First-principles data

compound, symmetry, system, functional, remark, result, lab value
KICl, Cm, -, HISS, -, lowest optical phonon at the zone centre (negative if imaginary) 11.70 cm⁻¹, -
MnP-type WP, Pnma, +2% biaxial strain in the (010) plane, DFT-HSE06, -, lowest optical phonon at the zone centre (negative if imaginary) 117.1 cm⁻¹, -
Ba2AuIn3, Cm, +1.5% biaxial strain in the (001) plane, CHGNet 0.3.0 (machine-learned potential), -, lowest optical phonon at the zone centre (negative if imaginary) 23.99 cm⁻¹, -
tetragonal Cu2ZnGeSe4, I-4, -, DFT (LDA), -, lowest optical phonon at the zone centre (negative if imaginary) 63.88 cm⁻¹, -
Mg2NiCu, Fm-3m, -, DFT-PBEsol, -, lowest optical phonon at the zone centre (negative if imaginary) 115.7 cm⁻¹; electron-phonon coupling constant λ 0.230; electrons' mean free path at 300 K 16.60 nm, -
cubic Ag3PS4, P-43m, "(111) biaxial strain, ε∥ = +1.5%, ε⊥ = 0", DFT-PBEsol, -, lowest optical phonon at the zone centre (negative if imaginary) 19.48 cm⁻¹, -
rhombohedral CaB2HfO6, R-3c, -, SevenNet-l3i5 (machine-learned potential), -, lowest optical phonon at the zone centre (negative if imaginary) 47.95 cm⁻¹, -
trigonal TiW2Mo2C5, P3m1, -, MACE-MPA-0 (machine-learned potential), -, lowest optical phonon at the zone centre (negative if imaginary) 62.96 cm⁻¹, -
trigonal TiPt2Se4Te2, P-3m1, +1% [11-20] uniaxial strain, r2SCAN+D3(BJ), -, lowest optical phonon at the zone centre (negative if imaginary) 26.43 cm⁻¹, -
trigonal Sn3SSeTe, P3m1, -, PET-OMat-S (machine-learned potential), -, lowest optical phonon at the zone centre (negative if imaginary) 42.95 cm⁻¹, -
Ba2AuCu, R3m, -2.4% uniaxial strain along [1-100], DFT-r2SCAN, -, lowest optical phonon at the zone centre (negative if imaginary) 43.93 cm⁻¹, -
trigonal HfZrTiTe6, P312, -, rVV10, -, lowest optical phonon at the zone centre (negative if imaginary) 60.84 cm⁻¹, -
MgCu2SnTe4, I-42m, -, DFT-r2SCAN, -, lowest optical phonon at the zone centre (negative if imaginary) 48.83 cm⁻¹, -
cubic Rh2CuSn, Fm-3m, cell parameters taken from Rh2CuGe, PET-OMat-S (machine-learned potential), -, lowest optical phonon at the zone centre (negative if imaginary) 208.2 cm⁻¹, -
rhombohedral Ba6MgZnS8, R32, -, DFT-PBEsol, -, lowest optical phonon at the zone centre (negative if imaginary) 50.09 cm⁻¹; mean electronic relative permittivity 5.195; long-wavelength refractive index (mean over directions) 2.279, -
orthorhombic In2Al2AsSb3, Pmm2, cell parameters taken from In2Ga2AsSb3, DFT-PBEsol, -, lowest optical phonon at the zone centre (negative if imaginary) 39.28 cm⁻¹, -
half-Heusler ZrPtPb, -, -, PET-OMat-S (machine-learned potential), -, lowest optical phonon at the zone centre (negative if imaginary) 136.6 cm⁻¹; mean lattice thermal conductivity at 300 K 10.44 W/(m K); mean lattice thermal conductivity at 300 K with a single isotope of each element 10.54 W/(m K), -
Ni2PtAg3Bi6, R-3, "+1% biaxial strain in the (0001) plane, other dimensions held", DFT-r2SCAN, -, lowest optical phonon at the zone centre (negative if imaginary) 53.84 cm⁻¹, -
Sn3GeO8, Cmmm, -, DFT-r2SCAN, -, lowest optical phonon at the zone centre (negative if imaginary) 125.3 cm⁻¹; mean lattice thermal conductivity at 300 K 29.04 W/(m K); mean lattice thermal conductivity at 300 K with a single isotope of each element 30.27 W/(m K), -
hexagonal InGaO3, -, -0.75% [11-20] uniaxial strain, r2SCAN+D4, -, lowest optical phonon at the zone centre (negative if imaginary) 86.62 cm⁻¹; mean electronic relative permittivity 4.064; long-wavelength refractive index (mean over directions) 2.016, -
tetragonal Zr3V2Zn, P4/mmm, cell parameters taken from Zr3Ti2Zn, DFT-r2SCAN, -, lowest optical phonon at the zone centre (negative if imaginary) 44.22 cm⁻¹, -
Zr3CuAu2Ga3Sn3, P-1, -3% biaxial strain in the (010) plane, PET-MAD-S 1.6 (machine-learned potential), -, lowest optical phonon at the zone centre (negative if imaginary) 31.19 cm⁻¹, -
BaHfBi2, R-3m, "+2% biaxial strain in the (0001) plane, other dimensions held", DFT-r2SCAN, -, lowest optical phonon at the zone centre (negative if imaginary) 64.96 cm⁻¹, -
tetragonal ordered PbSe0.5Te0.5, P4/nmm, +2.4% equibiaxial strain in (001), DFT (LDA), -, lowest optical phonon at the zone centre (negative if imaginary) -47.22 cm⁻¹, -
hexagonal HfNbGaC, P-6m2, -, DFT-HSE06, -, lowest optical phonon at the zone centre (negative if imaginary) 66.06 cm⁻¹, -
InN, F-43m, -2.4% biaxial strain in the (001) plane, DFT-r2SCAN, -, lowest optical phonon at the zone centre (negative if imaginary) 459.9 cm⁻¹; mean lattice thermal conductivity at 300 K 118.7 W/(m K); lattice thermal conductivity across the c axis at 300 K 114.0 W/(m K); lattice thermal conductivity along the c axis at 300 K 128.1 W/(m K); mean lattice thermal conductivity at 300 K with a single isotope of each element 120.0 W/(m K), "unstrained InN (P63mc): thermal conductivity = 120 W/(m K) (295 K), thermal conductivity = 1.2 W/(cm K)"
BaCdPt2Ga, I-4m2, -, DFT-PBEsol, doubtful: it relaxed to a cell whose proportions differ from the given one's by over 8%, lowest optical phonon at the zone centre (negative if imaginary) 58.99 cm⁻¹, -
tetragonal Nb5Ru, P4/mmm, "under uniaxial strain of +1.6% in the [100] direction, other dimensions fixed", DFT-PBEsol, -, lowest optical phonon at the zone centre (negative if imaginary) 76.47 cm⁻¹, -
monoclinic AgPbAlTe3, Cm, -, DFT-r2SCAN, -, lowest optical phonon at the zone centre (negative if imaginary) 27.07 cm⁻¹, -
cubic ScHfMo4, F-43m, 2.5 GPa, DFT-r2SCAN, -, lowest optical phonon at the zone centre (negative if imaginary) 141.5 cm⁻¹, -
tetragonal SiTe2, I-42d, -1.6% [001] uniaxial strain, DFT-PBEsol, -, lowest optical phonon at the zone centre (negative if imaginary) 41.30 cm⁻¹; mean lattice thermal conductivity at 300 K 1.577 W/(m K); lattice thermal conductivity across the c axis at 300 K 1.428 W/(m K); lattice thermal conductivity along the c axis at 300 K 1.874 W/(m K); mean lattice thermal conductivity at 300 K with a single isotope of each element 1.613 W/(m K), -
tetragonal Ir4MgZnTi2, I4/mmm, -, PET-MAD-S 1.6 (machine-learned potential), -, lowest optical phonon at the zone centre (negative if imaginary) 88.26 cm⁻¹, -